Compound  Space group  System  Functional  Result  experiment
A15 Mo₃Ge  -  -  DFT (PBEsol)  mean linear thermal expansion coefficient at 300 K 6.310 10⁻⁶/K; mean Grüneisen parameter at 300 K 1.867; heat capacity at constant pressure at 300 K 94.48 J/(mol K); entropy at 298.15 K 113.76 J/(mol K)  -
disilicon dinitride oxide (Si2N2O)  Cmc2₁, orthorhombic  at 4 GPa  PET-OMAD-S (machine-learned potential)  lowest optical phonon at the zone centre (negative if imaginary) 226.9 cm⁻¹; mean linear thermal expansion coefficient at 300 K -0.691 10⁻⁶/K; mean Grüneisen parameter at 300 K -0.114; heat capacity at constant pressure at 300 K 69.25 J/(mol K); entropy at 298.15 K 54.60 J/(mol K)  Si2N2O (Cmc21) at ambient pressure: linear thermal expansion coefficient = 4.3 10⁻⁶/K (ceramic, 298 to 1273 K); Si2N2O (sinoite, Cmc21) at ambient pressure: standard entropy = 45.35 J/(mol K) (298.15 K)
ordered In₀.₂₅Ga₀.₂₅Al₀.₅P  P4̄2m, tetragonal  -  DFT (PBEsol)  lowest optical phonon at the zone centre (negative if imaginary) 75.76 cm⁻¹; mean linear thermal expansion coefficient at 300 K 3.441 10⁻⁶/K; mean Grüneisen parameter at 300 K 0.502; heat capacity at constant pressure at 300 K 43.00 J/(mol K); entropy at 298.15 K 50.94 J/(mol K)  -
L12 lanthanum tristannide (LaSn3)  -  -  PET-OMAD-S (machine-learned potential)  lowest optical phonon at the zone centre (negative if imaginary) 49.65 cm⁻¹; mean linear thermal expansion coefficient at 300 K 16.23 10⁻⁶/K; mean Grüneisen parameter at 300 K 1.857; heat capacity at constant pressure at 300 K 100.96 J/(mol K); entropy at 298.15 K 198.20 J/(mol K)  linear thermal expansion coefficient = 18.8 10⁻⁶/K (293 K)
F1 H1 K2  P4/mmm, tetragonal  -  DFT (PBEsol)  mean linear thermal expansion coefficient at 300 K 36.53 10⁻⁶/K; mean Grüneisen parameter at 300 K 1.478; heat capacity at constant pressure at 300 K 87.04 J/(mol K); entropy at 298.15 K 117.56 J/(mol K)  -
Ti₂CH  P3m1, trigonal  -  PBEsol, quasi-harmonic to first order, at constant pressure  heat capacity at constant pressure at 300 K by PBEsol 62.0 J/(mol K)  -
Cl1 Cu3 Po1 S3  R3m, rhombohedral  element: Cu  PBEsol, harmonic  ratio of the lowest phonon gap's upper edge to its lower (1 if there is no gap) by PBEsol 1.37; zero-point energy by PBEsol 31.2 meV per atom; vibrational entropy at 298 K by PBEsol 300.8 J/(mol K); mean frequency of Cu's vibrations by PBEsol 108 cm⁻¹; mean force constant of Cu by PBEsol 63 N/m; root-mean-square displacement of Cu along one axis at 0 K by PBEsol 0.0604 Å  -
hexagonal tantalum diboride (TaB2)  -  -  PET-OMAD-S (machine-learned potential)  entropy at 298.15 K 48.45 J/(mol K)  standard entropy = 44.4 J/(mol K) (298 K)
rock-salt calcium oxide (CaO)  -  -  PET-OMAD-S (machine-learned potential)  mean linear thermal expansion coefficient at 300 K 12.00 10⁻⁶/K; mean Grüneisen parameter at 300 K 1.524; heat capacity at constant pressure at 300 K 43.10 J/(mol K); entropy at 298.15 K 41.24 J/(mol K)  linear thermal expansion coefficient = 13 10⁻⁶/K (mean value up to 1200 C), Grüneisen parameter = 1.35 (300 K), heat capacity = 42.8 J/(mol K) (lime, 298 K), standard entropy = 39.75 J/(mol K)
Ti₂ZnC MAX phase  -  -  PBEsol, quasi-harmonic to first order, at constant pressure  heat capacity at constant pressure at 300 K by PBEsol 83.2 J/(mol K)  -
ordered Ta₀.₅Nb₀.₅C  P4/mmm, tetragonal  -  PET-OMAD-S (machine-learned potential)  mean linear thermal expansion coefficient at 300 K 6.860 10⁻⁶/K; mean Grüneisen parameter at 300 K 2.122; heat capacity at constant pressure at 300 K 37.70 J/(mol K); entropy at 298.15 K 43.46 J/(mol K)  -
Ge4 Ir2 S5  Cmc2₁, orthorhombic  -  a learned potential, harmonic, at constant volume, on a structure that the potential relaxed and DFT didn't  harmonic heat capacity at 298 K by a learned potential 243 J/(mol K)  -
scandium tantalate (ScTaO4)  I4̄m2, tetragonal  -  PET-MAD, harmonic (on a structure that the potential relaxed and DFT didn't)  ratio of the lowest phonon gap's upper edge to its lower (1 if there is no gap) by a learned potential 1; zero-point energy by a learned potential 68.5 meV per atom; vibrational entropy at 298 K by a learned potential 113.4 J/(mol K); harmonic heat capacity at 298 K by a learned potential 112.8 J/(mol K)  -
F8 Pb1 Sr3  Pm3̄m, cubic  -  DFT (PBEsol)  mean electronic relative permittivity 2.550; mean linear thermal expansion coefficient at 300 K 18.82 10⁻⁶/K; mean Grüneisen parameter at 300 K 1.803; heat capacity at constant pressure at 300 K 283.1 J/(mol K); entropy at 298.15 K 353.2 J/(mol K); long-wavelength refractive index (mean over directions) 1.597  -
ordered In₀.₅Al₀.₅N  R3̄m, rhombohedral  -  DFT (PBEsol)  entropy at 298.15 K 34.92 J/(mol K)  -
Bi1 Rb1 S2  R3̄m, rhombohedral  -  PET-OMAD-S (machine-learned potential)  lowest optical phonon at the zone centre (negative if imaginary) 54.77 cm⁻¹; mean linear thermal expansion coefficient at 300 K 23.36 10⁻⁶/K; thermal expansion coefficient across the c axis at 300 K 18.49 10⁻⁶/K; thermal expansion coefficient along the c axis at 300 K 33.10 10⁻⁶/K; mean Grüneisen parameter at 300 K 1.966; heat capacity at constant pressure at 300 K 99.80 J/(mol K)  -
Ir5Zn2SiB2  P4/mbm  -  PBEsol, quasi-harmonic to first order, at constant pressure, with the electrons' part, if any  heat capacity at constant pressure at 300 K by PBEsol 223 J/(mol K)  -
hexagonal PtPb  -  -  DFT (PBEsol)  entropy at 298.15 K 96.38 J/(mol K)  -
As2 Ca1 Cd2  P3̄m1, trigonal  -  PET-OMAD-S (machine-learned potential)  lowest optical phonon at the zone centre (negative if imaginary) 64.95 cm⁻¹; mean linear thermal expansion coefficient at 300 K 15.34 10⁻⁶/K; thermal expansion coefficient across the c axis at 300 K 12.01 10⁻⁶/K; thermal expansion coefficient along the c axis at 300 K 22.00 10⁻⁶/K; mean Grüneisen parameter at 300 K 1.420; heat capacity at constant pressure at 300 K 122.80 J/(mol K)  -
ZrP  Fm-3m  -  PBEsol, quasi-harmonic to first order, at constant pressure  heat capacity at constant pressure at 300 K by PBEsol 45.6 J/(mol K)  -
Ba3 Fe2 O9 Te1  P3̄m1, trigonal  element: Fe  PET-OMat, harmonic, on a structure that the potential relaxed and DFT didn't  ratio of the lowest phonon gap's upper edge to its lower (1 if there is no gap) by a learned potential 1.02; zero-point energy by a learned potential 52.4 meV per atom; vibrational entropy at 298 K by a learned potential 362 J/(mol K); mean frequency of Fe's vibrations by a learned potential 212 cm⁻¹; mean force constant of Fe by a learned potential 178 N/m; root-mean-square displacement of Fe along one axis at 0 K by a learned potential 0.042 Å  -
BaAu4Cd2  I4/mmm  -  PBEsol, quasi-harmonic to first order, at constant pressure, with the electrons' part, if any  heat capacity at constant pressure at 300 K by PBEsol 182.7 J/(mol K)  -
HfTiN2  R-3m  -  a learned potential, harmonic, on a structure that the potential relaxed and DFT didn't  ratio of the lowest phonon gap's upper edge to its lower (1 if there is no gap) by a learned potential 1.74; zero-point energy by a learned potential 67.7 meV per atom; vibrational entropy at 298 K by a learned potential 74.0 J/(mol K)  -
rock-salt potassium bromide (KBr)  -  -  DFT (PBE)  mean linear thermal expansion coefficient at 300 K 43.59 10⁻⁶/K; mean Grüneisen parameter at 300 K 1.637; heat capacity at constant pressure at 300 K 52.32 J/(mol K); entropy at 298.15 K 99.40 J/(mol K)  linear thermal expansion coefficient = 38.5 10⁻⁶/K (rocksalt), Grüneisen parameter = 1.45 (298 K, thermodynamic Grüneisen parameter), heat capacity = 52.3 J/(mol K) (298 K), standard entropy = 95.9 J/(mol K) (cubic, 298 K)
zirconium dialuminide (ZrAl2)  Fd3̄m, cubic  -  PET-MAD corrected by r²SCAN, by thermodynamic integration  melting point 2083 K; heat of fusion by a potential corrected by DFT 107.4 kJ/mol; change of volume on melting by a potential corrected by DFT 9.9 %  ZrAl2 (P63/mmc): melting point = 1645 °C
ordered InP₀.₅As₀.₅  P3m1, trigonal  -  DFT (PBEsol)  lowest optical phonon at the zone centre (negative if imaginary) 45.07 cm⁻¹; mean linear thermal expansion coefficient at 300 K 4.506 10⁻⁶/K; thermal expansion coefficient across the c axis at 300 K 4.321 10⁻⁶/K; thermal expansion coefficient along the c axis at 300 K 4.877 10⁻⁶/K; mean Grüneisen parameter at 300 K 0.567; heat capacity at constant pressure at 300 K 46.58 J/(mol K)  -
Ba1 Mg2 Sb2  P3̄m1, trigonal  -  DFT (PBEsol)  lowest optical phonon at the zone centre (negative if imaginary) 69.93 cm⁻¹; mean linear thermal expansion coefficient at 300 K 13.35 10⁻⁶/K; thermal expansion coefficient across the c axis at 300 K 11.77 10⁻⁶/K; thermal expansion coefficient along the c axis at 300 K 16.53 10⁻⁶/K; mean Grüneisen parameter at 300 K 1.263; heat capacity at constant pressure at 300 K 121.15 J/(mol K)  -
ordered Sr₁.₅Ca₀.₅ZnN₂  Amm2, orthorhombic  -  DFT (PBEsol)  mean linear thermal expansion coefficient at 300 K 12.77 10⁻⁶/K; mean Grüneisen parameter at 300 K 1.419; heat capacity at constant pressure at 300 K 109.15 J/(mol K); entropy at 298.15 K 138.00 J/(mol K)  -
rutile chromium dioxide (CrO2)  P4₂/mnm, tetragonal  -  r²SCAN+U, harmonic, at constant volume  harmonic heat capacity at 298 K by r2SCAN+U 53.1 J/(mol K)  -
O8 Pb1 Sn3  Immm, orthorhombic  -  DFT (PBEsol)  mean linear thermal expansion coefficient at 300 K 3.902 10⁻⁶/K; mean Grüneisen parameter at 300 K 0.785; heat capacity at constant pressure at 300 K 232.0 J/(mol K); entropy at 298.15 K 241.4 J/(mol K)  -
Ag7 Sn1  Fm3̄m, cubic  -  r²SCAN, quasi-harmonic to first order, at constant pressure, with the electrons' part, if any  heat capacity at constant pressure at 300 K by r2SCAN 207.2 J/(mol K)  -
Ge1 Pt1 Zr1  F4̄3m, cubic  -  PET-OMAD-S (machine-learned potential)  lowest optical phonon at the zone centre (negative if imaginary) 177.2 cm⁻¹; mean linear thermal expansion coefficient at 300 K 6.578 10⁻⁶/K; mean Grüneisen parameter at 300 K 1.459; heat capacity at constant pressure at 300 K 71.43 J/(mol K); entropy at 298.15 K 101.61 J/(mol K)  -